* caesium hexafluorobismuthate (Fm3̄m, No. 225): DFT-r2SCAN crystal density 3.05 g/cm3, E_hull (compound itself excluded from the hull) 38 meV per atom, cohesive energy per atom 3.40 eV per atom
* NiSe6I2 (P-1): DFT-HSE06 calculated energy gap 1.56 eV
* CuLuLi₂Cl₆ (P3̄1c, No. 163): DFT-r2SCAN crystal density 3.67 g/cm3, E_hull (compound itself excluded from the hull) 44 meV per atom, cohesive energy per atom 3.84 eV per atom
* NiCa₂N₂ (I4/mmm, No. 139): DFT-r2SCAN average volume per atom 15.3 A^3/atom [lab value: volume 15.56 Å³/atom (297 K, diffraction)]